Simulation summary

Formula, Symmetry, System, Method, Theoretical band-gap energy [eV], experimental value
Tl2Hf(BO3)2, R-3m, -, HSE06, 4.79, -
trigonal ordered Cs0.5Li0.5Te0.5Se0.5, P3m1, -, MS1, 0.80, -
HfSi5C6, R3, +1.5% biaxial strain in the (0001) plane, GW (G0W0 from PBE), 2.07, -
triclinic Na2PdIBr6, P1, -, r2SCAN+rVV10, 0.55, -
hexagonal Ca5La, P-62m, -, r2SCAN, 0.00, -
NaFeAs2O7, C2, -, HSE06, 4.20, -
monoclinic Ca2PbBr6, C2/m, biaxially strained by +1.2% in the (001) plane, RS-DDH+SOC, 4.57, -
cubic FrCdCl3, Pm-3m, -, HSE06, 3.15, -
tetragonal Ag2HgSnTe4, I-42m, -, HSE06, 0.27, -
monoclinic ordered MoS0.5SeTe0.5, C2/m, "ultrathin sheet, 1L", HSEsol, 1.98, -
chalcopyrite AgInS2, I-42d, +1.5% biaxial strain in the (001) plane, HSE06, 1.54, "unstrained AgInS2 (chalcopyrite, I-42d): band gap 1.9 eV (298 K, low-temperature form)"
rhombohedral Pb3PtS7Te, R3m, constrained to the Sn3PtS7Te lattice, r2SCAN, 0.00, -
orthorhombic ordered In0.8Ga0.2As0.8Sb0.2, Imm2, -, HSE06, 0.20, -
tetragonal AuCu2Zn, I-4m2, -, HSE06, 0.00, -
cubic TlAlO2, Fd-3m, -, r2SCAN, 2.64, -
orthorhombic PNSe, I212121, -, TASK, 2.78, -
CaCo2P2, -, "(100) surface slab, thickness ≈ 8 Å, indices referred to the ordered cell, Ba substituted for the outermost Ca", mBEEF, 0.00, -
Li2ZrO3, C2/c, -, HSE06, 5.83, -
triclinic C17H14BrNO4, P-1, -, r2SCAN+rVV10, 3.19, -
(010)-oriented orthorhombic LaNi2Al5 surface, Immm, t_film = 7.0 Å, r2SCAN, 0.00, -
orthorhombic RbZnBrCl2, Pnma, -, DD-RSH-CAM with spin-orbit coupling, 7.14, -
monoclinic TaPdTe4, Cm, -, r2SCAN+rVV10, 0.00, -
orthorhombic Ti3Sb, Cmcm, -, r2SCAN, 0.00, "Ti3Sb (Pm-3n): band gap 0 eV (a metal, no gap)"
orthorhombic aluminium monosulfide, Pnnm, -, HSE06, 2.58, -
cubic Pd3AuN, Pm-3m, -, r2SCAN, 0.00, -
hexagonal YCuSn, P63mc, -, LDA, 0.00, -
monoclinic Cs3InO3, C2/m, -, HSE06, 3.68, -
tetragonal ordered CuI0.5Cl0.5, I-42d, -, HSE06, 2.54, -
ilmenite-type nickel titanium trioxide, -, -, HSE06, 4.41, -
gray As, R-3m, "+2% uniaxial strain along [1-100], other dimensions held", r2SCAN+D3(BJ), 0.00, unstrained As (grey amorphous): band gap 1.2 eV (300 K)
orthorhombic CrAu5, Pmmm, -, HSE06, 0.00, -
tetragonal La3RhSe2, I4/mmm, -, HSE06, 0.00, -